DFT results

PBEsol predicts that Na2Ti5O11 [C2/m] has a static dielectric constant of 42.6.
r²SCAN+rVV10 predicts that elpasolite CLLC has a static dielectric constant of 8.9.
PBEsol gives zircon-type ScPO4 [I41/amd] a static dielectric constant of 11.4.
PBE predicts that ScAgZnAsP [P3m1] has a static dielectric constant of 42.3.
r²SCAN+rVV10 predicts that potassium pentafluoroaluminate (K2AlF5) [P4/mmm] has a static dielectric constant of 4.9.
r²SCAN+rVV10 gives LiTlHgTe2 [I-4m2] a static dielectric constant of 47.2.
PBEsol gives NaZr2N3 [Immm] a static dielectric constant of 81.7.
r2SCAN predicts that BaCdO2 [Pnma] has a static dielectric constant of 17.4.
r2SCAN predicts that trirutile-type magnesium tantalate has a static dielectric constant of 31.3. When it is measured, the static permittivity is 30.5 (powder, microwave dielectric measurement).
r2SCAN predicts that YPTe [Pnma] has a static dielectric constant of 21.7.
PBEsol gives Mg4Se3Te [P3m1] a static dielectric constant of 7.6.
HSE06 predicts that monoclinic Berthollet's salt [P21/m] has a static dielectric constant of 5.2. In the lab, it shows a static permittivity of 5.1 (295 K, dielectric measurement at 2 MHz).
r²SCAN+rVV10 predicts that AgSnBSe4 [I-4] has a static dielectric constant of 11.0.
r2SCAN predicts that BaC4O4 [I4/mcm] has a static dielectric constant of 7.3.
r2SCAN gives InTiNbN4 [Ima2] a static dielectric constant of 30.0.
PBEsol predicts that β-magnesium arsenide [P-3m1] (remark: doubtful) has a static dielectric constant of 23.3.
PBE gives zinc(II) selenide (ZnSe) [P63mc] (on the lattice of ZnS) a static dielectric constant of 8.7. Measurements on unstrained ZnSe (phase not stated) find a static permittivity of 9.1 (single crystal, low frequency, cubic).
PBE+D3(BJ) predicts that alpha-beryllium bromide (-2.4% uniaxial strain along [001]) has a static dielectric constant of 4.1.
PBE gives YHF2 [P4/mmm] a static dielectric constant of 7.0.
PBEsol gives w-boron nitride (+3% biaxial strain in the (0001) plane) a static dielectric constant of 7.1. In the lab, unstrained BN (hexagonal, P63/mmc) shows a static permittivity of 4 (ceramic, hot isostatically pressed, porosity up to 2%).
HSE06 predicts that WO3 [Cc] has a static dielectric constant of 24.4. Measurements on WO3 (P21/c) find a static permittivity of 300.
r2SCAN gives HfZrTi2O8 [Cm] (-1% uniaxial strain along [010]) a static dielectric constant of 18.8.
r2SCAN gives BeAl2S4 [I-4] a static dielectric constant of 7.3.
PBEsol predicts that CsRb3H4 [Pm-3m] has a static dielectric constant of 9.7.
LDA predicts that caesium dichloroiodide (CsICl2) [R-3m] has a static dielectric constant of 7.7.
PBEsol predicts that Cs2Na3(CN2)2(N3) [Fmm2] has a static dielectric constant of 9.6.
PBE gives K2AgGaF6 [Fm-3m] a static dielectric constant of 18.7.
r2SCAN gives monoclinic barium bismuthate [C2/m] a static dielectric constant of 34.7. In the lab, it shows a static permittivity of 30.4.
r2SCAN predicts that Sc2InAlO6 [R3] has a static dielectric constant of 15.2.
PBEsol predicts that zinc germanium nitride (ZnGeN2) [R-3m] (remark: doubtful) has a static dielectric constant of 57.1.
PBE gives YInN2 [R-3m] (remark: doubtful) a static dielectric constant of 50.6.
r2SCAN gives PaO2(IO3) [Pna21] a static dielectric constant of 12.8.